For niobium, the electron affinity is 89 kJ/mol.

What is the electron affinity of chlorine? It is 349 kJ/mol.